Task: estimate the r2SCAN meta-GGA result for CuRh2Mo in I4/mmm.
Answer: interband ε2 (0.5 eV) 31, interband ε2 (0.75 eV) 35, interband ε2 (1 eV) 46, interband ε2 (1.25 eV) 51, interband ε2 (1.5 eV) 38 and interband ε2 (2 eV) 35

Task: estimate the r2SCAN+U result for SrMn(SeO4)2 in R-3 (remark: without LO-TO splitting).
Answer: highest zone-center phonon 895 cm⁻¹

Q: What does r2SCAN+rVV10 give for CuI2Br4 in P1?
A: The sizes of spin moments (with spin-orbit coupling, Cu) is 0.24 μB.

Task: estimate the r2SCAN meta-GGA result for Zr4O3 in R-3m.
Answer: shear modulus 74 GPa and Young's modulus 191 GPa

Task: estimate the r2SCAN+rVV10 result for ZrGe2(010) (Cmcm)/Bi2TeO5(100) (Aem2) (remark: this method failed a lab check: work of separation).
Answer: work of separation 1.22 J/m²

Task: estimate the PET-OMat-S (machine-learned potential) result for Nb2ZrSi2C5 in P3m1.
Answer: formation energy 0.1 eV per atom

Q: What does r2SCAN+SOC give for n-type carriers in 4H-CdBr2?
A: The Seebeck coefficient at 300 K (doping 1e+18 per cm³) is -335 μV/K, the Seebeck coefficient at 300 K (doping 1e+19 per cm³) is -153 μV/K and the Seebeck coefficient at 300 K (doping 1e+20 per cm³) is -45 μV/K.

Q: What does r2SCAN meta-GGA give for Rh3SrSi7 in R-3c?
A: The colour CIELAB (L*) is 73, the colour CIELAB (a*) is 1, the colour CIELAB (b*) is -5 and the colour CIELAB (C*) is 5.

Q: What does HSE06 hybrid DFT give for InCu2TlCl6 in R-3?
A: The calculated band gap is 2.9 eV.

Q: What does HSE06 hybrid DFT give for a H substitutional on N (H_N) in β-Si3N4 (on the 2c lattice site with fractional coordinates 1/3, 2/3, 0.25)?
A: The transition level above valence band (+2/0) is 2.04 eV, the transition level below conduction band (+2/0) is 3.73 eV, the transition level above valence band (0/-2) is 4.40 eV and the transition level below conduction band (0/-2) is 1.37 eV.

Task: estimate the r2SCAN meta-GGA result for FeBaN3 in Cmcm (remark: elastically unstable).
Answer: elastic constant (C44) 35.5 GPa, elastic constant (C55) 23.0 GPa and elastic constant (C66) -5.4 GPa

Q: What does PET-OMAD-S+D3(BJ) (machine-learned potential) give for chalcopyrite SnCdAs2 (uniaxially strained by +2% along [110]) (remark: without LO-TO splitting)?
A: The highest zone-center phonon is 231 cm⁻¹.

Task: estimate the DFT (PBEsol) result for Pd3Mg7 in Im-3m.
Answer: formation energy -0.4 eV per atom

Q: What does DFT (PBEsol) give for a Zr substitutional on Ag (Zr_Ag) in AgBC4N4 in P-43m (1 out of 4)?
A: The calculated widest gap near the Fermi level is 2.560 eV and the calculated gap between filled and empty levels is 0.000 eV.

Task: estimate the r2SCAN+rVV10 result for YbBr2 in Pbca.
Answer: energy above hull 11 meV/atom, cohesive energy 3.91 eV/atom, density 6.44 g/cm³ and formation energy with spin-orbit coupling -2.124 eV/atom

Experiment gives InSb (zincblende, F-43m) at ambient pressure a highest zone-centre phonon of 179.6 cm⁻¹ (300 K, polarized micro-Raman).
Q: What does r2SCAN meta-GGA give for InSb (under 1 GPa) (remark: without LO-TO splitting)?
A: The highest zone-center phonon is 180 cm⁻¹.

Q: What does r2SCAN+rVV10 give for a-Ge40Se38Te22 (remark: a learned potential made the glass; this method failed its lab check; its conductivities tend to be low)?
A: The Allen-Feldman thermal conductivity (100 K) is 0.142 W/(m K), the Allen-Feldman thermal conductivity (150 K) is 0.150 W/(m K), the Allen-Feldman thermal conductivity (200 K) is 0.153 W/(m K), the Allen-Feldman thermal conductivity (250 K) is 0.155 W/(m K), the Allen-Feldman thermal conductivity (400 K) is 0.156 W/(m K) and the Allen-Feldman thermal conductivity (500 K) is 0.157 W/(m K).

Q: What does HSE06 hybrid DFT give for a Sr substitutional on K (Sr_K) in KAsF6 in R-3m?
A: The transition level above valence band (+1/-1) is 6.17 eV and the transition level below conduction band (+1/-1) is 1.79 eV.

Q: What does r2SCAN+rVV10 give for Y4AuAsTe2 in P2/m?
A: The elastic constant (C11) is 109 GPa, the elastic constant (C12) is 38.4 GPa, the elastic constant (C13) is 57.2 GPa, the elastic constant (C22) is 120 GPa, the elastic constant (C23) is 54.4 GPa and the elastic constant (C33) is 95.7 GPa.

Q: What does MACE-MPA-0 (machine-learned potential) give for Al4FeMnMo6C4 in Cm (uniaxially strained by +0.8% along [010])?
A: The energy relative to the unstrained cell is 0.547 meV/atom and the uniaxial stress, positive in tension is 1.733 GPa.

Q: What does r2SCAN meta-GGA give for RuNb2Ta in P4/mmm?
A: The colour CIELAB (L*) is 87, the colour CIELAB (a*) is -2, the colour CIELAB (b*) is 5 and the colour CIELAB (C*) is 5.

Q: What does r2SCAN+rVV10 give for Sr2OI2 in Ibam?
A: The elastic constant (C44) is 7.6 GPa, the elastic constant (C55) is 19.4 GPa and the elastic constant (C66) is 8.2 GPa.

Q: What does HSE06 hybrid DFT give for CdK2Br3Cl in Cm?
A: The calculated band gap is 4.2 eV.

Q: What does r2SCAN+rVV10 give for a-Ge37S38Sb25 (remark: a learned potential made the glass)?
A: The density is 4.418 g/cm³, the Young's modulus is 35.831 GPa, the mean coordination is 3.000, the mean bond length is 2.486 Å and the formation energy is -0.083 eV/atom.

Q: What does r2SCAN with HSE06 band edges give for the Zr2Si/Si(110) interface, with segregated Zn (remark: this method failed its lab check)?
A: The electron barrier is 0.37 eV and the hole barrier is 0.75 eV.

Task: estimate the r2SCAN meta-GGA result for CoRh2Ir in Cm.
Answer: resistivity times mean free path along worst axis 13.5 ×10⁻¹⁶ Ω m²

Task: estimate the r2SCAN+D3(BJ) result for CO in Pnma.
Answer: lowest optical phonon at the zone centre (negative if imaginary) 42.67 cm⁻¹

Q: What does r2SCAN with HSE06 band edges give for a F substitutional on S (F_S) in Ag3PS4 in Pmn21 (4b site (0.22, 0.66, 0.57))?
A: The transition level above valence band (+1/-1) is 1.58 eV and the transition level below conduction band (+1/-1) is 0.66 eV.

Q: What does r2SCAN meta-GGA give for SnRh4ZrMg2 in P4/mmm?
A: The interband ε2 (3 eV) is 13 and the interband ε2 (5 eV) is 11.

Q: What does r2SCAN+rVV10 give for Pu2NpCs2S6 in C2/m?
A: The field gradient Vzz (Cs) is -12.4 ×10²¹ V/m², the field gradient's asymmetry (Cs) is 0.06, the quadrupole coupling size (Cs) is 1.03 MHz and the highest NQR line (Cs) is 0.220 MHz.

Task: estimate the r2SCAN+rVV10 result for Bi3Sn2La in Pmc21.
Answer: mean Bader basin volume (La) 24.1 Å³, mean Bader basin volume (Sn) 29.7 Å³ and mean Bader basin volume (Bi) 37.1 Å³

Q: What does r2SCAN meta-GGA give for CuTiSiP in P4/nmm?
A: The plasma frequency is 3.05 eV, the rms Fermi velocity is 4.79 ×10⁵ m/s, the resistivity times mean free path is 26.1 ×10⁻¹⁶ Ω m², the lowest plasma frequency is 2.19 eV, the highest plasma frequency is 3.40 eV and the resistivity times mean free path along best axis is 22.1 ×10⁻¹⁶ Ω m².